Calculated properties

* Ga5P2As3 in Cm, +3% uniaxial strain along [100]: PET-MAD-S 1.6+D3(BJ) (machine-learned potential) volume 21.8 A^3/atom
* U2Rh2Sn in P4/mbm: DFT-PBE mass density 12.82 g cm⁻³, energy relative to the most stable decomposition products -7 meV atom⁻¹, E_coh per atom 5.90 eV atom⁻¹, total density of states (TDOS) at EF 2.31 per eV per atom
* Na2Ti3O7 in P21/m, gap: G0W0: the Bethe-Salpeter equation (on r2SCAN's bands, from G0W0's gap) calculated optical gap (first bright exciton, based on the G₀W₀ band gap) 4.44 eV
* Nb2Si in I4/mcm: DFT-r2SCAN volume 16.3 A^3/atom
* BaZn in R-3m: DFT-PBEsol ΘD (elastic) 185.2 K
* B1 SrTe, pressurized to 1 GPa: DFT-PBEsol lattice parameter along the a axis 6.543 Å, mass density 5.104 g cm⁻³, average nearest-neighbor distance 3.271 Å, shortest Te–X distance (X in the first shell) 3.271 Å, maximum distance from Te to its first-shell neighbors 3.271 Å, volumetric change -2.575 %; vs experiment: SrTe (rock salt, Fm-3m) at ambient pressure: a = 6.65 Å; SrTe (rock-salt, Fm-3m) at ambient pressure: density = 4.83 g/cm³
* B20 OsSi, temperature: 300: Boltzmann equation in r2SCAN+rVV10 κl,avg (300 K, phonon BTE, r2SCAN) 17.23 W/m-K
* ScInTeSe in R3m: r2SCAN+rVV10 bulk elastic modulus 41 GPa
* InCu in P4/nmm: rev-vdW-DF2 DOS within ~0.2 eV of EF 0.351 states/eV per atom, average Fermi velocity 11.23 10⁵ m/s
* Mn2TaVO6 in R3: DFT-r2SCAN mass density 6.60 g cm⁻³, E_coh per atom 6.14 eV atom⁻¹
* wurtzite AlSb in P63mc: DFT-PBEsol elastic stiffness constant C13 27.30 GPa, elastic stiffness constant C33 110.0 GPa, elastic stiffness constant C44 22.56 GPa, Poisson's ratio (Voigt–Reuss–Hill average) 0.278, HV (empirical estimate) 4.231 GPa, vL (polycrystal) 4.653 km s⁻¹; vs experiment: AlSb (F-43m): Poisson's ratio = 0.26 (polycrystal, 298 K), Knoop hardness = 400 kgf/mm², longitudinal speed of sound = 4.91 km/s
* MgPo in F-43m: DFT-r2SCAN mass density 5.25 g cm⁻³, energy relative to the most stable decomposition products -402 meV atom⁻¹, E_coh per atom 2.72 eV atom⁻¹; vs experiment: MgPo (NiAs type, P63/mmc): density = 6.7 g/cm³ (calculated from lattice parameters)
* Ga2NP in P3m1: DFT-PBEsol bulk elastic modulus 111 GPa
* ordered Cs0.5Na0.5AcO2 in P63/mmc: DFT-r2SCAN volume 20.1 A^3/atom
* Li2AuI3 in P-42m: r2SCAN+rVV10 total magnetic moment per atom 0.00 μB per atom
* Eu2AlTaO6 in C2/m: DFT-PBE mass density 8.41 g cm⁻³, energy relative to the most stable decomposition products -17 meV atom⁻¹, E_coh per atom 6.43 eV atom⁻¹
* LiTlTe2 in I-42d: DFT-HSE06 calculated band-gap energy 1.43 eV
* BN in P-6m2, (0001)-plane biaxial strain: -4.5%: rev-vdW-DF2 strain energy 137.4 meV atom⁻¹, mean in-plane stress σ∥ (positive = tensile) -60.93 GPa
* MgMnO3 in R-3: r2SCAN+U mass density 4.37 g cm⁻³, energy relative to the most stable decomposition products -17 meV atom⁻¹
* V6O13 in Fmmm: DFT-r2SCAN (remark: the magnetic order is undecided) total magnetic moment per atom 0.00 μB per atom
* K2CuSbSe4 in C2: r2SCAN+rVV10 mass density 4.14 g cm⁻³, energy relative to the most stable decomposition products 91 meV atom⁻¹, E_coh per atom 3.12 eV atom⁻¹
* VNbCO in P3m1: DFT-PBEsol DOS within ~0.2 eV of EF 0.470 states/eV per atom, average Fermi velocity 3.061 10⁵ m/s, shear modulus (VRH average) 131.5 GPa, isotropic Young's modulus in the Voigt–Reuss–Hill (VRH) scheme 339.1 GPa, elastic stiffness constant C11 496.9 GPa, elastic stiffness constant C12 149.0 GPa
* KTaO3 in Pm-3m: DFT-r2SCAN volume 12.8 A^3/atom; vs experiment: volume = 12.69 Å³/atom (298 K, diffraction)
* ScMoGe in I4/mmm: DFT-r2SCAN formation energy -0.57 eV atom⁻¹